Calculated properties

compound  symmetry  case  method  remark  ε_s  expt.
ZnInAlTeSe3  P1  -  r²SCAN and r²SCAN+rVV10  -  9.8  -
Gd2S3-type Sc2O3  Pnma  -  DFT (r2SCAN)  -  30.3  Sc2O3 (bixbyite, Ia-3): static permittivity 14
erbium aluminum garnet (Er3Al5O12)  -  -  r²SCANh  -  11.0  -
Hf3GeO8  I-42m  -  DFT (r2SCAN)  -  22.2  -
Li2Ga2Se3Te  C2  +2% biaxial strain in the (010) plane, other dimensions held  DFT (PBEsol)  -  9.5  -
Tl2GeSe3  P-1  -  r²SCAN and r²SCAN+rVV10  -  22.7  -
RhV3O9  C2/c  -  DFT (r2SCAN)  -  10.1  -
SrV2O5  Pmmn  -  r²SCAN+U and HSE06  -  8.7  -
SrGa2Se4  Cccm  -  r²SCAN and r²SCAN+rVV10  -  9.7  -
Sc4La3BiO12  P1  +2% biaxial strain in the (001) plane  DFT (PBEsol)  -  36.8  -
Al2SiSe  I-42d  -  DFT (r2SCAN)  -  11.8  -
CoAsO4  I4_1md  -  r²SCAN+U  -  13.7  -
SrSm2O4  Fd-3m  -  DFT (r2SCAN)  -  14.7  -
GeVO4  Cmmm  -  PBEsol+U  -  43.2  -
La2MgSnO6  P2_1/c  -  DFT (r2SCAN)  -  21.6  static permittivity 19.7 (powder, Hakki-Coleman microwave resonator)
PdCrSnO6  P4_2nm  -  r²SCAN and PBEsol+U  -  25.0  -
W2OF8  P1  -  r²SCAN+U+rVV10 and HSE06  -  6.6  -
CsK3Au2Sb2  Pm  -  r²SCAN+D4  doubtful  11.9  -
cubic NaClO3  -  -  BLYP  -  5.9  static permittivity 5.9 (G0_3, at 1.6 MHz)
Sr2AsBr  R-3m  +2.4% biaxial strain in the (0001) plane  DFT (r2SCAN)  -  12.4  -
PrCuS2  P21/c  -  DFT (r2SCAN)  -  18.2  -
AgZn2BO4  I-42m  -  DFT (r2SCAN)  -  10.3  -
garnet-type Ca3Ga2Ge3O12  -  -  DFT (r2SCAN)  -  10.0  -
delafossite AgInO2  -  -  DFT (r2SCAN)  -  8.5  -